compound, case, theory, volume per atom [Å^3/atom], measured
bcc niobium, at 8 GPa, DFT (LDA), 16.5, Nb (Im-3m) at ambient pressure: volume = 18.07 Å³/atom (diffraction)